First-principles data

DFT (r2SCAN) run on HfZnLa2O6 in R-3 finished: cell volume per atom = 13 Å³/atom
PET-OMat-S (machine-learned potential) run on NiCu2Y6Mg3 in Cmmm, (010)-plane biaxial strain: +1% finished: cell volume per atom = 24 Å³/atom
AM05 run on Ag2NaKC4N4 in P2/m, at 2 gigapascals finished: cell volume per atom = 18 Å³/atom
DFT-PBEsol run on AlFeLa2O6 in Fm-3m finished: cell volume per atom = 11 Å³/atom
DFT (r2SCAN) run on AlPtZr2 in Amm2 finished: cell volume per atom = 19 Å³/atom
DFT (r2SCAN) run on RbAuS2O8 in C2/m finished: cell volume per atom = 15 Å³/atom [lab value: RbAuS2O8 (P-1): volume 14.54 Å³/atom (diffraction)]
r²SCAN+D3(BJ)-ATM run on C6H6N4O2 in P-1 finished: cell volume per atom = 9 Å³/atom [lab value: volume 9.31 Å³/atom (153 K, diffraction)]
DFT (r2SCAN) run on ZrMoFe4 in F-43m finished: cell volume per atom = 14 Å³/atom
r²SCAN+U run on NiCu2Rb3Cl9 in P-3m1 finished: cell volume per atom = 23 Å³/atom
PET-MAD-S 1.6 (machine-learned potential) run on SnLiCsBr4Cl2 in C2 finished: cell volume per atom = 36 Å³/atom
PET-MAD-S 1.6 (machine-learned potential) run on TlYSSe in P-6m2, uniaxially strained by -3.6% along [0001] finished: cell volume per atom = 27 Å³/atom
r²SCAN+rVV10 run on AgTlTeCl6 in P312 finished: cell volume per atom = 30 Å³/atom